Simulation summary

Within HSE06 hybrid DFT, tetragonal AgSiBS₄ [No. 82] is found to have a calculated energy gap of 3.45 eV.

orthorhombic Li₂Co₂(SO₄)₃ [No. 42] was studied in r²SCAN+U, where its calculated energy gap equals 3.65 eV.

Sc3ZnC [Pm-3m] was studied in r2SCAN meta-GGA, where its calculated energy gap equals 0.00 eV.

chalcopyrite zinc silicon diphosphide was studied in HSE06+D3, where its calculated energy gap equals 1.92 eV. Experimentally, it has a band gap of 2.14 eV (124 K, pseudodirect or indirect, weak, E perpendicular to c, possibly defect-related, absorption).

Within HSE06 hybrid DFT, orthorhombic K₂NaIF₂ [No. 62] is found to have a calculated energy gap of 3.68 eV.

rutile MgF2 [P42/mnm] (at 6 GPa) was studied in GW (G0W0@PBE), where its calculated energy gap equals 11.74 eV. Measurements on MgF2 (P42/mnm) at ambient pressure find a band gap of 12.4 eV (reflectance).

Within DFT-LDA, a sheet of monoclinic Zr₂SnPtS₈ [No. 12] (1-layer-thick film) is found to have a calculated energy gap of 0.82 eV.

Within r2SCAN meta-GGA, hexagonal MgPd₂Sn [No. 194] is found to have a calculated energy gap of 0.00 eV.

Within r2SCAN meta-GGA, cubic Tl₂Pb₂O₃ [No. 199] is found to have a calculated energy gap of 2.28 eV.

trigonal MgZn₂S₂Te [No. 156] was studied in r2SCAN meta-GGA, where its calculated energy gap equals 1.01 eV.

Within HSE06 hybrid DFT, K2YInO4 [P2/m] is found to have a calculated energy gap of 4.14 eV.

cubic TlSrHfTaO₆ [No. 216] was studied in r2SCAN meta-GGA, where its calculated energy gap equals 2.24 eV.

Within GW (G0W0@r²SCAN), tetragonal KAuSe₂ [No. 127] is found to have a calculated energy gap of 1.81 eV.

monoclinic Li₂TiO₃ (lithium metatitanate) [No. 15] was studied in PBE+U, where its calculated energy gap equals 2.88 eV.

HgWO4 [C2/c] was studied in G0W0 with spin-orbit coupling, where its calculated energy gap equals 4.10 eV.

tetragonal KMgP [No. 129] was studied in HSE06 hybrid DFT, where its calculated energy gap equals 2.58 eV.